Calculated properties

formula, space group, case, theory, remark, result, experimental value
intermetallic RuCo, "R3̄m, #166", -, LDA, -, net magnetic moment μ 0.00 μ_B/atom, -
FeO (iron oxide), "Fddd, #70", -, r2SCAN+U, -, ΔEf -1.32 eV per atom, "FeO (Fm-3m): formation enthalpy = -272 kJ/mol, or -1.41 eV/atom"
rock-salt HfN, "Fm3̄m, #225", at 4.5 GPa, PBE, -, cell volume per atom 11.5 Å³/atom, HfN (Fm-3m) at ambient pressure: volume = 11.53 Å³/atom (diffraction)
Li₂TlO(OH), "Amm2, #38", -, HSE06, -, calculated min. direct gap 1.84 eV, -
ScIn₃N₄ (scandium indium nitride), "Pm3̄m, #221", -, PET-OMAD-S (machine-learned potential), -, "shear modulus (VRH average) 107.9 GPa; aggregate Young's modulus Y (VRH) 270.5 GPa; highest zone-center phonon frequency of the computed cell 506.0 cm⁻¹; energy of mixing ΔE_mix (reference states: ScN and InN, both in space group Fm3̄m) 56.27 meV atom⁻¹; Poisson's ratio (Voigt–Reuss–Hill average) 0.254; speed of sound (longitudinal, polycrystalline) 6.585 km s⁻¹", -
ZrTi3As2, I4mm, -, PBEsol, -, calculated bandgap energy 0.00 eV, -
monoclinic CrCl₃, -, -, r2SCAN+U, -, ΔEf -1.42 eV per atom, "formation enthalpy = -560 kJ/mol, or -1.45 eV/atom (monoclinic)"
HfAu2Al, Fm-3m, -, PET-OMAD-S (machine-learned potential), -, min. optical phonon freq. at Γ (imag. as negative) 80.14 cm⁻¹, -
Zr₃C₂N, "P3̄m1, #164", -, r2SCAN, -, ΔEf -1.37 eV per atom, -
Ti₂Fe₃Sb₂ (titanium iron antimonide), "R3m, #160", -, r2SCAN, -, ΔEf -0.22 eV per atom, -
hcp Zn, P63/mmc, -, vdW-DF, -, min. optical phonon freq. at Γ (imag. as negative) 89.47 cm⁻¹, -
BeO (beryllium oxide), "F4̄3m, #216", -, TPSS, -, ΔEf -2.81 eV per atom, "BeO (bromellite, P63mc): formation enthalpy = -145.7 kcal/mol"
Li2CoCrO4, R-3m, -, PBE+U, -, ΔEf -2.03 eV per atom, -
Bi(TeO₃)F, "P2₁/m, #11", -, r2SCAN, -, cell volume per atom 18.7 Å³/atom, -
CsCl-type HoRh, -, -, PBE, -, cell volume per atom 19.8 Å³/atom, volume = 19.26 Å³/atom (diffraction)
Ca₂BeMoN₄ (calcium beryllium molybdenum nitride), "I4̄, #82", -, r2SCAN+rVV10, -, ΔEf -1.07 eV per atom, -
thiogallate-type CdAl₂Se₄, -, -, r2SCAN, -, maximum thickness-mode coupling k_t² for longitudinal bulk acoustic waves 0.8 %; piezoelectric charge coefficient d33 along the direction of its maximum 3.8 pC/N; highest longitudinal piezoelectric stress constant 0.21 C m⁻²; largest g33 over all crystal orientations 50.0 mV m/N; hydrostatic piezoelectric strain constant 0.0 pC/N; largest shear piezoelectric strain constant 7.3 pC/N, -
Li8Se3S, Pm-3m, -, PET-OMAD-S (machine-learned potential), -, K0 34 GPa, -
MoSeS, "C2/m, #12", "2D form, layer number N = 1", PET-OMat-S+D3(BJ) (machine-learned potential), -, energy of cleavage 0.51 J/m², -
Sc₃Ga₃Al₂O₁₂ (scandium gallium aluminum oxide), "Ia3̄d, #230", -, HSE06, -, calculated bandgap energy 5.79 eV, -
LaCrO3, R-3c, "double counting: following, kelvin: 600", PBEsol+DMFT at 600 K, -, magnetic-ion contribution to the states at the poorer edge of the DMFT gap (0 if there is no gap or a wide band sets it) 77 %; DMFT average long-lived local moment per Cr atom 2.9 μB, -
SnGeSi6C8, Cm, -, PBE+rVV10L, doubtful: it includes the strain energy of another functional's geometry, "energy of mixing ΔE_mix (reference states: SnSi₃C₄ and GeSi₃C₄, both in space group R3m) 1.188 meV atom⁻¹", -
MgB4, Pnma, -, r2SCAN, -, total (electronic + ionic) dielectric constant 22.0, -
TaHS, "P3̄m1, #164", -, r2SCAN, -, ΔEf -0.75 eV per atom, -